rhombohedral GaInAl2O6 (space group R3) by PBEsol => static dielectric constant 12.9
CuAu-ordered GaAlN2 (space group P-4m2), +2.4% biaxial strain in the (001) plane by LDA => energy relative to the unstrained cell 9.671 meV/atom, mean in-plane stress, positive in tension 6.056 GPa
trigonal AlGaTe2 (space group P3m1) by PET-MAD-S 1.6+D3(BJ) (machine-learned potential) => bulk modulus 25 GPa
tetragonal tin dioxide (space group I-42d) by PBEsol => formation energy -1.33 eV/atom; vs experiment: SnO2 (tetragonal, P42/mnm): formation enthalpy = -577.63 kJ/mol (298 K)
GaAl2N3 (space group P-3m1) by PBE0@PBE => calculated smallest direct gap 6.175 eV; vs experiment: GaAl2N3 (alloy, P63mc): band gap = 4.87 eV (film, optical transmittance and reflectance)
monoclinic VHgO3 (space group P21/c) by G₀W₀@r²SCAN => least direct gap by G0W0 from r2SCAN 3.60 eV, excess of the least direct gap over the band gap by G0W0 from r2SCAN 0.30 eV
orthorhombic cesium selenide (space group Fdd2) by r²SCAN+rVV10 => volume 46.0 Å³/atom
BN (space group F-43m), +3.6% uniaxial strain along [001], other dimensions held by r²SCAN => energy relative to the unstrained cell 18.70 meV/atom, uniaxial stress, positive in tension 28.43 GPa